Researchers measured CsTiAsO5 (Pna21, 64 atoms per cell, 183 K, diffraction) and found that its volume of the conventional unit cell is 987.2 Å³.